Simulation summary

Calculations on GaAl2N3 (Cm) with r²SCAN shifted to the HSE06 gap yield a nb(589 nm) of 2.09, an index of refraction at 589 nm for light polarized 44° from the c-axis of 2.09 and a refractive index n at 29° from [100] (λ = 589 nm) of 2.13. As measured, GaAl2N3 (alloy, P63mc) has a refractive index of 2.174 (film, in the basal plane, prism coupling at 632.8 nm).
With r²SCAN+rVV10, we obtain for Sn5O6 (P21/c) a r2SCAN Boltzmann-transport lattice thermal conductivity κl along the best-conducting direction at room temperature of 6.40 W/m·K.
Calculations on AlAsO3 (R-3) (temperature: 300) with Boltzmann equation in the hybrid HSE06+D3 yield an orientationally averaged κph at room temperature from the BTE with HSE06 force constants of 37.41 W/m·K, a mean relative phonon linewidth at room temperature (BTE, HSE06) of 0.84 % and a coherence fraction κC/κL at room temperature (HSE06, BTE) of 0.85 %.
With r²SCAN+U shifted to the HSE06 gap, we obtain for orthorhombic F6Fr3Ti (No. 71) a theoretical absorption edge offset above Eg of 4.78 eV, an absorption threshold for vertical transitions at α = 10 μm⁻¹ of 7.87 eV, a direct absorption coefficient at 589 nm of 0.00 per μm and a photovoltaic efficiency limit of a 0.5 μm film from direct optical transitions of 0.4 %.
With r2SCAN, we obtain for tetragonal Al2CoCuIr2Ti2 (No. 115) (spins parallel) an electronic DOS in a window of about ±0.4 eV centered on the Fermi energy of 0.468 states/eV per atom, a spin polarization P close to the Fermi level of 33.38 % and a largest on-site spin moment of 1.465 μ_B.
Calculations on tetragonal Cu2Te4W (No. 121) with r²SCAN and r²SCAN+rVV10 yield a refractive index n⊥ for polarisation normal to c of 3.331 and an index of refraction for c-polarized light of 3.077.
With r2SCAN, we obtain for orthorhombic KO4PbV (No. 62) a shortest V–O distance of 1.68 Å, a shortest Pb–O distance of 2.33 Å and a shortest K–O distance of 2.75 Å.
Calculations on SnHfO3 (R3m) with PBEsol (remark: without LO-TO splitting) yield a highest phonon wavenumber at q = 0 (without LO–TO splitting) of 591 1/cm.
Calculations on monoclinic Bi2NpRb3Se6 (No. 12) with r²SCAN+rVV10 yield an abs(m_spin) on Np (SOC) of 3.60 μ_B.
Calculations on monoclinic SSe3Sr6Te2 (No. 12) with HSE06 yield a theoretical band gap of 2.67 eV.
Calculations on double perovskite MgO6Sr2U with r2SCAN yield an εs of 14.1.
Calculations on tetragonal Au2ScZr (No. 123) with r2SCAN yield a magnetic polarization J of 0.12 T and a DOS spin polarization at EF of 16 %.
Calculations on hexagonal AlNSiTi (No. 186) with PBEsol+DMFT yield a largest lasting magnetic moment of any d shell in the paramagnetic regime of 0.206 μ_B, a maximum instantaneous local moment of a d shell of 1.622 μ_B and a quasiparticle mass enhancement 1/Z of 1.174.
With HSE06, we obtain for orthorhombic BaSr2Te3 (No. 71) a high-frequency dielectric constant of 5.29, a real part of the refractive index of 2.30, a Δn of 0.003, a below-bandgap Fresnel reflectance of 0.155 and an αe of 33.0 Å³ per formula unit.
Calculations on the (110) facet of orthorhombic CdMgO5Zn3 (No. 33) with r2SCAN yield an E_surf of 1.14 J m-2.
Calculations on orthorhombic MgSc3Si (No. 64) with r2SCAN (remark: the magnetic order is undecided) yield a maximum local magnetic moment of 0.41 μ_B, a magnetic polarization J of 0.15 T, an unsigned degree of spin polarisation at EF of 18 % and a lowest energy among non-FM spin configurations, referenced to FM of 1 meV per magnetic atom.